According to r2SCAN+rVV10, LaPdBi (space group F4̄3m) has a compression modulus of 80 GPa.
At the DFT-r2SCAN level, V₆W₃Mo (space group P2₁/m) shows a compression modulus of 221 GPa.
At the r2SCAN+rVV10 level, Rb₂BeSiTe₂Se₂ (space group Cc) shows a compression modulus of 24 GPa.
At the DFT-r2SCAN level, EuNiGe3 (space group I4mm) shows a compression modulus of 90 GPa. Experiment gives EuNiGe3 (I4mm) a bulk modulus of 79 GPa (high-pressure XRD).
At the DFT-r2SCAN level, γ-cadmium hydroxide shows a compression modulus of 64 GPa. As measured, Cd(OH)2 (P-3m1) has a bulk modulus of 37.6 GPa (powder, 300 K, X-ray diffraction in a diamond anvil cell).
According to r2SCAN+U, farringtonite-type MgCo₂(PO₄)₂ has a compression modulus of 87 GPa.
At the DFT-r2SCAN level, Sr₂NdBiO₆ (space group P2₁/c) shows a compression modulus of 123 GPa.
According to SevenNet-l3i5 (machine-learned potential), Ni₃Te₂Se₄ (space group C2/m) has a compression modulus of 88 GPa.